Simulation summary

[DFT-r2SCAN] Pt₅ZnP in #123: bulk resistivity at room temperature = 19.0 μΩ-cm
[PBE] Rh₃Sn on Rh(111) at a strain of −1%, a temperature of 90 °C and a pressure of 100 Pa (remark: counted from water less hydrogen): energy of O* = 1.15 eV
[DFT-r2SCAN] Ru₂VGa in #225: magnetization M = 0.00 μ_B/atom
[DFT-r2SCAN] UMgRh2 in Fm-3m: heat of formation = -0.54 eV atom⁻¹
[DFT-r2SCAN] Pb2SnF6 in P31m: mass density = 7.27 g/cm³, E_compound − E_competing phases = 55 meV/atom, cohesion energy = 4.03 eV atom⁻¹
[DFT-PBEsol] LuNiZnIn₄ in #123: square-wire resistivity ρ (w = 8 nm, T = 300 K) = 25.2 μΩ-cm
[DFT-PBE] W2Mo in P-3m1: lowest optical phonon frequency at Γ (imaginary shown as negative) = 156.0 cm-1
[vdW-DF-cx] L12 AuCu3 in Pm-3m: volume = 13.0 Å³/atom [measured: volume 13.08 Å³/atom (diffraction)]
[DFT-PBEsol] Na3As-type lithium phosphide, biaxially strained by +1% in the (0001) plane: strain perpendicular to the (0001) plane = -0.065 %
[PBEsol, with the gap widened to HSE06's] KSmTe₂ in #166, carriers: both (remark: 4f levels left out): optical dielectric constant ε_∞ with the gap opened to match HSE06 = 6.4, total (electronic + ionic) dielectric constant with the gap shifted to that of HSE06 = 16.8
[r²SCAN, at 300 K with vibrations] lanthanum zirconate (La₂Zr₂O₇) in #227: mean atomic volume at T = 300 K (r²SCAN, lattice vibrations included) = 14.54 Å³/atom [measured: volume 14.26 Å³/atom (diffraction)]
[vdW-DF3-opt2] Th2OsC2 in I4/mmm: mass density = 12.45 g/cm³, DOS at E_F = 0.495 per eV per atom
[r²SCAN, with faces that a learned potential relaxed and DFT didn't] cubic hafnium(IV) nitride: formation energy of a 5 nm nanoparticle from MLIP-relaxed slabs (no DFT relaxation) = -1.575 eV atom⁻¹
[DFT-PBEsol] Th3PtCd5 in P-62m: heat of formation = -0.35 eV atom⁻¹
[rev-vdW-DF2] zirconium monobromide (ZrBr) in #166: heat of formation = -1.04 eV atom⁻¹
[DFT-PBE] zirconium silicon telluride (ZrSiTe) in #129: bulk modulus B = 31 GPa [measured: bulk modulus 40.9 GPa (single crystal, high-pressure single-crystal X-ray diffraction)]
[r²SCAN+rVV10] chlorine difluoride (ClF₂) in #2: heat of formation = -0.61 eV atom⁻¹
[DFT-r2SCAN] OsIr in #187, treated as non-magnetic: bulk modulus B = 406 GPa
[DFT-PBEsol] LiCaFeAs₂ in #14: heat of formation = -0.64 eV atom⁻¹
[DFT-r2SCAN] Mo₄B₂C₃ in #194: heat of formation = -0.22 eV atom⁻¹
[r²SCAN+rVV10] Na4OI2 in I4/mmm: magnetization M = 0.00 μ_B/atom
[DFT-PBEsol] table salt (NaCl): calculated minimum direct energy gap = 5.032 eV [measured: band gap 8.81 eV]
[an independent-particle absorption spectrum (r²SCAN, shifted to HSE06's gap)] Ba2(O2)F2 in C2/m: photon energy at which the absorption coefficient reaches 1 μm⁻¹ = 5.81 eV, independent-particle electronic dielectric constant = 2.77, Abbe's number = 58.3, polarization anisotropy of the absorption onset = 0.04 eV, calculated blueshift of the optical absorption onset from the electronic band gap = 0.78 eV
[DFT-PBE] TmAu₄ in #87: elastic shear modulus = 32.9 GPa, elastic modulus = 90 GPa
[DFT-PBEsol] Cs3NaTe2 in Cmcm: mass density = 3.89 g/cm³
[DFT-HSE06] TlSbTe2 in R-3m: calculated band gap = 0.34 eV
[r²SCAN+rVV10] InGa₂Se₃ in #1: magnetization M = 0.00 μ_B/atom
[HSE06 under pressure (with r²SCAN's cells and pressures)] ordered CsIn₀.₅Al₀.₅F₃ in #225: HSE06 minimum direct gap deformation potential dE_g^dir/d ln V = 1.64 eV
[DD-r²SCANH with spin-orbit coupling] NaLi4AuO4 in C2/m: calculated band gap = 4.79 eV
[HSE (33% exact exchange) with charged-cell correction] crystal of ZnO with lithium doping of 10^15 per cm³, thermally annealed at 750 °C following 1000 °C growth at anion share 0.84 under hydrogen at 10^−1 bar (remark: hydrogen from H2 or its compound with the anion, whichever gives it the lower chemical potential): acceptor depth = 0.499 eV
[DFT-PBE] hexagonal antiperovskite Cs3AuO in P63/mmc: volume = 40.9 Å³/atom [measured: volume 37.49 Å³/atom (diffraction)]
[r²SCAN+rVV10] Si₂O₃ClF in #143: mass density = 2.03 g/cm³, E_compound − E_competing phases = 30 meV/atom, cohesion energy = 5.72 eV atom⁻¹